r2SCAN run on Al4 Fe5 (I4/mmm) finished: density = 5.53 g/cm³, energy above competing phases = 68 meV/atom, cohesive energy = 4.36 eV/atom, states at Fermi level = 0.49 per eV per atom
rVV10 run on rucklidgeite (PbBi₂Te₄) (R3̄m), nanosheet, number of layers: 1 finished: cleavage energy = 0.44 J/m2
HSE06 run on Cl1 Cu1 Se1 Te1 (P2₁/c) finished: calculated band gap = 1.75 eV
PBEsol run on C2 Hf2 N1 Ta1 (P3̄m1) finished: phonon-limited resistivity at 300 K = 17.0 μΩ cm
strained cells' levels (r2SCAN, without spin-orbit coupling) run on Be1 N2 Sr2 (I4/mmm), temperature: 300, bands: hse06, carriers: holes, doping: 19 finished: holes' deformation potential = 2.5 eV
DD-RSH-CAM run on potassium monosilicide (I4̄3m) finished: calculated band gap = 2.70 eV
r2SCAN run on Li2TaB4 (P6/mmm) finished: density = 5.11 g/cm³, cohesive energy = 5.64 eV/atom, states at Fermi level = 0.12 per eV per atom
CHGNet 0.3.0 (machine-learned potential) run on nickeline (nickel monoarsenide), +0.75% uniaxial strain parallel to [0001] finished: energy relative to the unstrained cell = 0.199 meV/atom, uniaxial stress, positive in tension = 0.568 GPa
PBEsol run on TiBe2Zn (R-3m) finished: largest atomic moment = 0.57 μB, magnetisation = 0.15 T, size of the spin polarisation at Fermi level = 29 %, lead of parallel spins over the best other order = 5 meV per magnetic atom
PBE run on B2 Fe2 Mn1 (P4/mbm) finished: density = 7.08 g/cm³, energy above competing phases = 101 meV/atom, cohesive energy = 5.53 eV/atom, states at Fermi level = 0.66 per eV per atom
PBE run on Be1 Lu1 Si1 (P6₃/mmc) finished: net moment = 0.00 μB/atom
PBEsol run on Ga1 In1 N2 (R3m) (remark: without LO-TO splitting) finished: top optical phonon = 647 cm-1
r2SCAN+rVV10 run on iron(III) titanate (Cc) finished: volume = 10.3 Å³/atom; vs measured: Fe2TiO5 (C2/c): volume = 10.43 Å³/atom (diffraction)
r2SCAN run on Cs7 Na1 P1 Pd1 (Cmcm) finished: volume = 86.3 Å³/atom
r2SCAN+rVV10 run on Cr2 Mo1 O6 (P4₂/mnm) finished: net moment = 0.00 μB/atom
PBE+U run on Cu2 F6 Mn1 (P2₁/c) finished: energy of formation = -2.20 eV/atom
r2SCAN run on Ca2 Cd1 Mg3 (P6₃/mmc) finished: volume = 26.9 Å³/atom
r2SCAN run on yttrium hypocarbide (R3̄m), +1.5% uniaxial strain parallel to [0001] (remark: without LO-TO splitting) finished: top optical phonon = 400 cm-1
PBE run on Rb2PdC2 (P-3m1), compare: mixture finished: volume in PBE = 27.34 Å³ per atom, formation energy in PBE = 0.026 eV per atom; vs measured: volume = 26.30 Å³/atom (diffraction)
r2SCAN+rVV10 run on C1 Si3 (P3m1), at p = 1.5 GPa finished: calculated band gap = 0.00 eV
r2SCAN run on MnCrO4 (Cmcm) finished: density = 3.88 g/cm³, energy above competing phases = 121 meV/atom, cohesive energy = 4.99 eV/atom
r2SCAN+rVV10 run on Ag3 Au1 Cs4 I8 (P1) finished: volume = 40.7 Å³/atom
PET-OMat-S (machine-learned potential) run on La1 Lu3 S4 (Pm3̄m) finished: volume = 21.1 Å³/atom
HSE06 run on K2 P2 Pd1 (Cmcm) finished: calculated least direct gap = 2.04 eV, density = 3.06 g/cm³; vs measured: density = 3.142 g/cm³ (K2PdAs2 type, X-ray)